r²SCAN+rVV10 gives In(101) on top of CeO2(111) (fluorite type) (remark: this method failed a lab check: a work of adhesion's change between two substrates) a work of separation of 0.920 J/m², an interfacial work of adhesion (bounded above by 2γ of the metal) of 0.921 J/m² and an equilibrium wetting angle θ_eq of 38.5 °.
r²SCAN predicts that SrCu6Al [Immm] has an E_f of -0.1 eV/atom.
r²SCAN predicts that the (100) surface of Y6Ru2In [Immm] (ending in Y over Y and Y2Ru2In) has a work function Φ of 2.7 eV.
r²SCAN+rVV10 with HSE06 band edges predicts that Mg-site Dy in Mg2TeS [#156] (Wyckoff position 1a at (0, 0, 0), chemical potentials most favourable to the defect) (remark: further charges may be stable) has a defect formation energy ΔH_D,q (q = +1, E_F = E_V) of -1.13 eV, a defect formation energy ΔH_D,q (q = 0, E_F = E_V) of 1.12 eV and a defect formation energy ΔH_D,q (q = -1, E_F = E_V) of 4.23 eV.
r²SCAN gives LaMgSn6 [#123] an absorption cross section per unit volume of a small sphere in water from 400 to 700 nm of 10 μm²/μm³ and an absorption cross section per unit volume of a small sphere in water from 700 to 1350 nm of 2.3 μm²/μm³.
Boltzmann equation in PET-OMat, on a structure that the potential relaxed and DFT didn't predicts that BaCr2Si2O7 [#62] (temperature: 600) has an off-diagonal share of the lattice thermal conductivity at 600 K in an MLIP-based BTE calculation of 45.54 %, a four-phonon scattering fraction for heat-carrying phonons at 600 K (BTE, MLIP) of 15.1 %, a MLIP-BTE mean free path Λ_50 at 50% thermal conductivity accumulation at 600 K of 3.1 nm, a lattice thermal conductivity κ_a at 600 K (Boltzmann transport, ML potential) of 0.96 W m⁻¹ K⁻¹, a κ_ph,b (600 K, MLIP + BTE) of 1.77 W m⁻¹ K⁻¹ and a MLIP-based BTE lattice thermal conductivity along c at 600 K of 1.42 W m⁻¹ K⁻¹.
r²SCAN predicts that SrPd4As3 [#123] has a wavelength of the dip in reflectivity of 690 nm and a dip reflectance of 47 %.
r²SCAN+rVV10 gives Tl2PtBr4Cl2 [#12] an avg. Bader charge (Tl) of 0.75 e, an avg. Bader charge (Pt) of 0.80 e, an avg. Bader charge (Br) of -0.34 e and an avg. Bader charge (Cl) of -0.46 e.
r²SCAN+SOC predicts that BiInTe2 [#160] (remark: The undoped crystal's own electrons and holes change the coefficient by 10 μV/K or more up to 10²⁰ per cm³ at 300 K, up to 10²⁰ at 600 K and up to 10²⁰ at 900 K, and the second set's often at heavier doping and lower temperature too. Those values hang on the overlap, and on giving electrons and holes the same relaxation time. r2SCAN can close a real gap. HSE06 gives these bands no gap) has an undoped conductivity σ divided by scattering time τ at room temperature of 13 ×10¹⁸ per Ω m s, an undoped conductivity σ divided by scattering time τ at 600 K of 18 ×10¹⁸ per Ω m s and an undoped conductivity σ divided by scattering time τ at 900 K of 27 ×10¹⁸ per Ω m s.
Experimentally, LiSrAs (Pnma) has a volume of 23.13 Å³/atom (295 K, diffraction). HSE gives LiSrAs [#129] a cell volume per atom of 23 Å³ per atom.
r²SCAN gives RbLi(BH4)2 [#36] a first-neighbor distance r(B–H) of 1.22 Å, a first-neighbor distance r(Li–H) of 1.99 Å and a first-neighbor distance r(Rb–H) of 2.81 Å.
r²SCAN gives FeCu2Zn [#99] a site-projected magnetic moment of Fe of 2.84 μB and a site-projected magnetic moment of Zn of -0.05 μB.